LaTlSeTe (space group #160), (11$\bar{2}$0) facet, 4.5 Å film; MVS; surface electron affinity χ: 2.61 eV
scandium thiophosphate (ScPS$_{4}$) (space group #2); r2SCAN and r2SCAN+rVV10; high-frequency dielectric constant ε$_{∞}$: 5.49; ionic permittivity: 3.16; refraction index: 2.34; linear birefringence: 0.455; sub-bandgap reflectance: 0.162; electronic polarizability: 18.9 Å³ per formula unit
Y$_{4}$RhGa$_{3}$ (space group #25); DFT (r2SCAN); Y 4d partial density of states at the Fermi level per eV per Y atom: 1.03; Rh 4d partial density of states at the Fermi level per eV per Rh atom: 0.45; Ga 4s partial density of states at the Fermi level per eV per Ga atom: 0.019; Ga 4p partial density of states at the Fermi level per eV per Ga atom: 0.54
manganese disulphide (MnS$_{2}$) (space group #227), (100) facet; r2SCAN+rVV10; work function: 5.84 eV
zinc(II) sulfate (ZnSO$_{4}$) (space group #82); MS2; volume per atom: 14.9 Å3/atom [experiment: ZnSO4 (Pnma): volume 11.55 Å³/atom (diffraction)]
CrNbS$_{5}$ (space group #11); r2SCAN+rVV10; per-axis rms displacement of Cr atoms from equilibrium at 298 K: 0.090 Å; per-axis rms displacement of Nb atoms from equilibrium at 298 K: 0.074 Å; per-axis rms displacement of S atoms from equilibrium at 298 K: 0.089 Å
CuNi$_{2}$S$_{3}$ (space group #43); DFT (r2SCAN); resistivity–mean free path product along the worst axis: 31.7 ×10⁻¹⁶ Ω m²; spin polarization P of the electric current: 46 %
cubic Mn$_{2}$NiGa; DFT (r2SCAN) (remark: metallic, and in good metals electrons carry most of the heat); B/G: 3.43; P-wave velocity V$_{P}$: 4.69 km/s; shear wave velocity: 2.15 km/s; average elastic wave velocity v$_{m}$: 2.42 km/s; Debye characteristic temperature: 307 K; minimal lattice thermal conductivity (k$_{min}$): 0.91 W/m-K